Simulation summary

| Crystal | Space group | System | Method | Result | experiment |
|---|---|---|---|---|---|
| TiTaW2 | P4mm | - | PET-OMat-S (machine-learned potential) | lowest optical phonon at the zone centre (negative if imaginary) 106.0 cm⁻¹ | - |
| calcite CaCO3 | R-3c | - | GGA-PBEsol | elastic constant C33 86.53 GPa; elastic constant C44 34.40 GPa; Poisson's ratio (Hill average) 0.324; longitudinal speed of sound in a polycrystal 6.741 km/s; transverse speed of sound in a polycrystal 3.442 km/s; elastic Debye temperature 499.3 K | C33 = 84 GPa (calcite), C44 = 32.65 GPa (calcite, single crystal, 298 K), Poisson's ratio = 0.314 (calcite, 298 K, Hill average from measured single-crystal stiffnesses, ultrasonic pulse), longitudinal speed of sound = 6600 m/s (calcite, average velocity for the mineral), transverse speed of sound = 3.35 km/s (calcite), Debye temperature = 494.5 K (calcite, single crystal, 298 K, from elastic constants, Hill average from single-crystal elastic constants, ultrasonic pulse) |
| UN2 | Fm-3m | no spin | r²SCAN+rVV10 | computed band gap 0.8 eV | - |
| TlH2PO3 | P1 | - | r²SCAN+rVV10 | volume 14 Å³/atom | TlH2PO3 (Pna21): volume = 14.14 Å³/atom (150 K, diffraction) |
| HgUO4 | R-3m | - | r²SCAN+D4 | volume 13 Å³/atom | - |
| matlockite-type SrFCl | - | - | AM05 | mean electron mass 0.55 m_e | - |
| vacancy-ordered double perovskite Cs2ZrBr6 | - | - | rev-vdW-DF2 | volume 35 Å³/atom | - |
| beta-Na2ThF6 | - | - | HSE | computed band gap 9.1 eV | - |
| Co2P3O10 | P21/m | - | r²SCANh | net moment 0.0 μB/atom | - |
| GaAl2Sb2As | I-4m2 | - | BLYP+D3 | lowest optical phonon at the zone centre (negative if imaginary) 63.48 cm⁻¹ | - |
| TbPdP | P63/mmc | - | r²SCAN | energy of formation -1.4 eV/atom | - |
| KYGeS4 | P21/m | - | r²SCAN+rVV10 | computed least direct gap 2.57 eV | KYGeS4 (P21): band gap = 3.15 eV |
| LaAl | Cmcm | - | GGA-PBE | density 4.67 g/cm³; energy above competing phases 58 meV/atom; cohesive energy 4.18 eV/atom; states at Fermi level 1.01 per eV per atom | - |
| NaMg2Pd2Pt | P4/mmm | wavelength: 633, thickness: 10 | r²SCAN | yellowness b* 3; chroma C* 3; share of sunlight that a flat surface absorbs 32 %; transmittance of daylight through a film 10 nm thick 32 %; width of the hyperbolic range of photon energy 0.00 eV; contrast of the reflectance between polarisations at 633 nm 7 points | - |
| AlTeBr | Pnma | - | HSE | computed band gap 3.7 eV | - |
| K3TbCl6 | R3 | - | r²SCAN | static permittivity 5 | - |
| Ta2AlC MAX phase | P63/mmc | - | r²SCAN | density 11.65 g/cm³; states at Fermi level 0.309 per eV per atom | density = 11.82 g/cm³ (theoretical density from lattice parameters) |
| LaRu2Ge2 | I4/mmm | - | PW91 | volume 19 Å³/atom | - |
| CuS6 | C2 | - | GGA-PBE | density 1.62 g/cm³; energy above competing phases 78 meV/atom; cohesive energy 3.10 eV/atom | - |
| ordered Cs0.75Na0.25I | Pm-3m | - | GGA-PBEsol | transverse speed of sound in a polycrystal 1.129 km/s; elastic Debye temperature 100.8 K | - |
| CaGeO3 | I4/mcm | - | r²SCAN | net moment 0.0 μB/atom | - |
| Ca2Mg2Cd7 | Ibam | - | GGA-PBEsol | energy of formation -0.2 eV/atom | - |
| galena (PbS) | - | started as rocksalt | GGA-PBEsol | energy of formation -0.6 eV/atom | formation enthalpy = -0.5203 eV/atom (298 K) |
| tetragonal CsAuCl3 perovskite | - | - | rev-vdW-DF2 | energy of formation -1.2 eV/atom | - |